Formula & Symmetry & System & Functional & Remark & Result & lab value \\
\hline
Si (110) on a rhombohedral LaAlO$_3$ (10-14) substrate & - & - & r²SCAN+rVV10 & - & interface separation energy 2.07 J/m^2; shortest nearest-neighbour distance across the interface 1.75 Å; interfacial dipole 2.46 eV & - \\
Hf2ON2 & P1 & - & r2SCAN & - & E$_{coh}$ with spin-orbit coupling 7.36 eV per atom & - \\
HfPd$_2$Au$_2$ & C2/m & - & r2SCAN & - & density of states at the Fermi energy including spin-orbit interaction 0.44 per eV per atom & - \\
Rb$_2$ThMo$_3$O$_{12}$ & C2/c & - & r2SCAN & - & Th quadrupolar coupling constant C$_Q$ (absolute value) 1209 MHz; highest NQR transition frequency for Th 322 MHz & - \\
K2NbO3F & I4mm & - & r2SCAN & - & V$_{zz}$(Nb) 6.76 ×10²¹ V/m²; asymmetry parameter of the electric field gradient at Nb 0.00; Nb quadrupolar coupling constant C$_Q$ (absolute value) 52.3 MHz; highest NQR transition frequency for Nb 8.72 MHz; V$_{zz}$(F) 3.42 ×10²¹ V/m²; asymmetry parameter of the electric field gradient at F 0.00 & - \\
PtS (platinous sulfide) & P4$_2$/m & - & r2SCAN & - & slope of E$_g$(T) at 300 K from lattice expansion alone -0.03 meV/K; lattice expansion contribution to the zero-point renormalization of the band gap -6 meV; thermal expansion (TE) correction to the static-lattice bandgap at 300 K -12 meV & - \\
AcMnTeO6 & P312 & - & BEEF-vdW & - & net magnetic moment μ 0.22 μ_B/atom & - \\
Er$_3$CuSnS$_7$ & P6$_3$ & vacant Cu site (VCu) & r²SCAN with HSE06 band edges & 4f levels left out & (+/−) level relative to the valence band maximum 0.41 eV; (+/−) level's depth below the conduction band minimum 2.08 eV & - \\
stannite Cu2ZnGeSe4 & I-42m & +1.5% biaxial strain in the (110) plane & PBEsol & - & calculated E$_{gap}$ 0.00 eV & unstrained Cu2ZnGeSe4 (phase not stated): band gap = 1.57 eV (300 K, direct, average or recommended value) \\
Cu$_2$In$_2$SeS$_3$ & C2 & vanadium incorporated on the In sublattice & r²SCAN, against HSE06's band edges & - & donor ionization energy ΔE$_D$ from the conduction band edge 0.96 eV; min(E$_T$ − E$_V$, E$_C$ − E$_T$) for the deepest defect level 0.13 eV & - \\
AmCmZr$_2$O$_7$ & Imma & - & r2SCAN & - & M$_{tot}$ 1 μB per formula unit; magnetic polarization J 0.077 T & - \\
GaB$_4$N$_3$P$_2$ & Imm2 & - & PET-MAD-S 1.6 (machine-learned potential) & - & minimum optical phonon frequency ω$_{min}$ at the Γ point (imaginary modes negative) 107.9 cm⁻¹ & - \\
Zr$_6$CoPd & I4/mmm & - & r2SCAN & - & optical dielectric constant (real part, 633 nm) -8.3; imaginary part of the dielectric function at 633 nm 23 & - \\
TiO$_2$ (110) (P4$_2$/mnm) on a cubic CuI (110) substrate & - & - & r²SCAN+rVV10 & - & interface separation energy 0.231 J/m^2; shortest nearest-neighbour distance across the interface 2.00 Å; interfacial dipole 0.272 eV & - \\
Mg$_3$Ni & Pnma & - & r2SCAN & - & R at λ = 450 nm 73 %; R at λ = 550 nm 72 %; R at λ = 633 nm 69 %; R at λ = 650 nm 69 % & - \\
cadmium germanium diphosphide chalcopyrite & - & - & r2SCAN & - & r2SCAN electronic dielectric constant 10.81 & electronic permittivity = 9.85 (chalcopyrite) \\
TaPd & P4/nmm & +3% biaxial strain in the (001) plane & rSCAN & - & near-Fermi-level density of states (DOS, window half-width ≈ 0.2 eV) 0.541 states/eV per atom; average band velocity magnitude at E$_F$ 4.449 10⁵ m/s & - \\
CuTi(PO4)2 & P1 & - & r2SCAN & - & magnetic polarization J 0.081 T; spin polarisation P(E$_F$) -100 % & - \\
Na$_2$MgZrS$_4$ & P2/m & - & r2SCAN & - & Zr quadrupolar coupling constant C$_Q$ (absolute value) 23.4 MHz; highest NQR transition frequency for Zr 7.02 MHz & - \\
B8 baria & - & +2.4% uniaxial strain along [1-100], other dimensions held & r2SCAN & - & minimum optical phonon frequency ω$_{min}$ at the Γ point (imaginary modes negative) 75.39 cm⁻¹; average ε$_∞$ 4.147; isotropically averaged refractive index n(λ → ∞) 2.036 & unstrained BaO (Fm-3m): electronic permittivity = 4 (298 K), refractive index = 1.98 (at 589 nm, made by fusion) \\
RbZnBr$_3$ & Cmc2$_1$ & - & r²SCAN+rVV10 & - & cell volume per atom 32.1 A^3/atom & - \\
CsK₂CeI₆ & R3, #146 & - & r²SCAN+U & - & distance to the convex hull 34 meV atom⁻¹; crystal density 3.49 g/cc & - \\
amorphous Sn52Ga20W19Zn9 oxide & - & - & r2SCAN & a learned potential made the glass & DC dielectric constant 13.824 & - \\
wurtzite InP & P63mc & +1% uniaxial strain along [1-100] & Vashishta (force field) & - & cell volume per atom 26.0 A^3/atom & unstrained InP (F-43m): volume = 25.03 Å³/atom (diffraction) \\